First-principles data

NaZn$_4$As$_3$ [#166], +1.6% uniaxial strain along [11-20]; PBEsol; volume 20.0 Å³ per atom [expt.: unstrained NaZn4As3 (R-3m): volume 20.61 Å³/atom (200 K, diffraction)]